Crystal & Space group & System & Method & Remark & Result & measured \\
\hline
Ba2NiIrSi2 & P-4m2 & - & r²SCAN+rVV10 & - & volume-normalised absorption cross-section of a small spherical particle in water over 400–700 nm 23 μm²/μm³; volume-normalised absorption cross-section of a small spherical particle in water over 700–1350 nm 9.1 μm²/μm³ & - \\
CaPd5 & P6/mmm & - & r²SCAN & - & interband contribution to ε2 at 0.5 eV 38; interband contribution to ε2 at 0.75 eV 38; interband contribution to ε2 at 1 eV 50; interband contribution to ε2 at 1.25 eV 41; interband contribution to ε2 at 1.5 eV 27; interband contribution to ε2 at 2 eV 16 & - \\
monoclinic HgReO₄Cl & C2/m, no. 12 & - & r²SCAN+rVV10 & - & n(Cl 3p) per atom summed over filled states 5.5; occupied Cl 3p band center relative to the valence band maximum -1.15 eV & - \\
Sc2Ir3Si & P63/mmc & - & r²SCAN & - & DOS at the Fermi level (SOC included) 0.48 per eV per atom; cohesive energy including spin-orbit coupling 6.36 eV/atom & - \\
tetragonal AgHg₂AlS₄ & I4̄2m, no. 121 & (101) facet, half a plane of Ag termination above S, from the bulk band edges & HSE & - & surface electron affinity χ 4.99 eV & - \\
CaLaPd5Sb2 & P4/mmm & - & r²SCAN & - & EFG Vzz (Ca) 1.29 ×10²¹ V/m²; EFG asymmetry parameter η at the Ca site 0.00; unsigned quadrupole coupling constant (QCC) of Ca 1.28 MHz; highest ν_NQR(Ca) 0.273 MHz; EFG Vzz (La) -3.89 ×10²¹ V/m²; EFG asymmetry parameter η at the La site 0.00 & - \\
monoclinic Y₂SnSe₄ & C2/m, no. 12 & hole carriers & r²SCAN + spin-orbit coupling & The undoped crystal's own electrons and holes change the coefficient by 10 μV/K or more up to 10¹⁸ per cm³ at 900 K, and the second set's often at heavier doping and lower temperature too. Those values hang on the gap, and on giving electrons and holes the same relaxation time. r2SCAN usually makes a gap too narrow. HSE06 gives these bands a gap of 1.20 eV & thermopower S with 1e+18 carriers/cm³ at room temperature 435 μV/K; thermopower S with 1e+19 carriers/cm³ at room temperature 242 μV/K; thermopower S with 1e+20 carriers/cm³ at room temperature 87 μV/K; thermopower S with 1e+21 carriers/cm³ at room temperature 26 μV/K & - \\
Mg2RhAl2In & C2/m & - & rev-vdW-DF2 & - & theoretical electronic band gap 0.00 eV & - \\
CsAlCl4 & Pnma & (100) surface, ending in Cl over Cs, from the bulk band edges & r²SCAN+rVV10 & - & surface ionisation energy 7.37 eV & - \\
monoclinic Sr₅Rh₂Zn₅ & C2/m, no. 12 & - & r²SCAN & - & reflectivity at 450 nm 52 %; reflectivity at 550 nm 53 %; reflectivity at 633 nm 54 %; reflectivity at 650 nm 54 % & - \\
tetragonal CsBa₂Al₂F₁₁ & I4/mmm, no. 139 & - & r²SCAN & - & theoretical smallest direct band-gap energy Eg,dir 8.29 eV & - \\
alpha-GeSe & Pnma & - & Boltzmann equation in r²SCAN+D4 & - & off-diagonal fraction κOD/κL at room temperature (BTE, r2SCAN) 2.00 %; directionally averaged lattice thermal conductivity κL at room temperature from the r2SCAN phonon BTE 4.88 W/(m·K); r2SCAN+vdW average phonon linewidth-to-frequency ratio at room temperature 0.9 %; lowest principal lattice thermal conductivity at room temperature from the phonon Boltzmann equation with r2SCAN force constants 1.46 W/(m·K); r2SCAN+rVV10 anisotropy ratio (max/min) of the lattice thermal conductivity at room temperature 6.4 & thermal conductivity 2.5 W/(m K) (300 K) \\